Computed values

According to r2SCAN, MgPtZnZr in F4̄3m has an elastic stiffness constant C11 of 162 GPa, an elastic stiffness constant C12 of 111 GPa and an elastic stiffness constant C44 of 67.5 GPa. According to optPBE-vdW, GaMn₆Si₅Zr in P6̄m2 has a net spin moment of 0.77 μB per atom. At the HSE06 level, AsBi₃ in R3m shows a theoretical energy band gap of an isolated layer of 0.18 eV. At the constrained RPA (on r2SCAN's bands without spin) level, Li₂NbO₆Ru in R3̄ shows a constrained-RPA Hund's rule coupling in the frontier d manifold of 0.26 eV, a U/W (cRPA, frontier d bands) of 1.52 and a U_cRPA (frontier d bands) of 2.9 eV. According to Boltzmann equation in PET-OMat, on a structure that the potential relaxed and DFT didn't, InO₁₈V₇ in R32 (temperature: 300) (remark: without scattering by spins) has a κ_lat along the b axis at 300 K from the phonon Boltzmann equation with a machine-learned potential of 0.91 W m⁻¹ K⁻¹ and a c-axis lattice thermal conductivity at 300 K from the Boltzmann transport equation with a machine-learned potential of 2.73 W m⁻¹ K⁻¹. According to r2SCAN, Lu₅O₁₂Y₃ in I2₁2₁2₁ (for T = 300 K) has a median mean free path (MFP) of heat-conducting phonons of 140 nm, a median v_g (heat carriers) of 2.8 km s⁻¹ and a τ_median of heat-conducting phonons of 44 ps. At the r2SCAN level, the 99Ru Mössbauer spectrum of RuIr3 in I4/mmm shows a δ_IS (Ru, rel. to Ru metal) of -0.20 mm/s and a Ru quadrupole interaction eQV_zz of 0.00 mm/s. At the HSE06 level, BaNCOI in Pnma shows an average volume per atom of 24.1 Å^3/atom. In experiments on BaNCOI (Pnma), the volume is 23.53 Å³/atom (298 K, diffraction).